{"compound": "Pd2ZrO6", "space_group": "P-31m", "method": "r2SCAN", "bulk modulus [GPa]": 217}
{"compound": "monoclinic Ca2Y2MnFeZr2O12", "space_group": "Cc, No. 9", "method": "r2SCAN", "bulk modulus [GPa]": 164}
{"compound": "rhombohedral MgSeO3·6H2O", "space_group": "R3, No. 146", "method": "r²SCAN+rVV10", "bulk modulus [GPa]": 35}
{"compound": "cubic Y2RuAg", "space_group": "Fm-3m, No. 225", "method": "r2SCAN", "bulk modulus [GPa]": 96}
{"compound": "rhombohedral BFO", "experiment": "bulk modulus 100 GPa (powder, synchrotron XRD in a diamond anvil cell at room temperature)", "method": "HSE06+D3, Reuss's bound, as under hydrostatic pressure", "bulk modulus [GPa]": 114}
{"compound": "CaMn3Ga4O12", "space_group": "Im-3", "method": "r²SCAN+U", "bulk modulus [GPa]": 206}
{"compound": "monoclinic scandium thiophosphate", "space_group": "P21/c, No. 14", "method": "r²SCAN+rVV10", "bulk modulus [GPa]": 26}
{"compound": "cubic CoIrZnAl", "space_group": "F-43m, No. 216", "method": "r2SCAN", "bulk modulus [GPa]": 185}
{"compound": "cubic Ca3InO", "space_group": "Pm-3m, No. 221", "method": "PET-OMAD-S (machine-learned potential)", "bulk modulus [GPa]": 52}
{"compound": "monoclinic Ca3Pt7Si4", "space_group": "C2/m, No. 12", "method": "r2SCAN", "bulk modulus [GPa]": 137}
{"compound": "trigonal Ca3SeTe2", "space_group": "P-3m1, No. 164", "method": "LDA", "bulk modulus [GPa]": 48}
{"compound": "Cs3AuGe4", "space_group": "Pmmn", "method": "r2SCAN", "bulk modulus [GPa]": 18}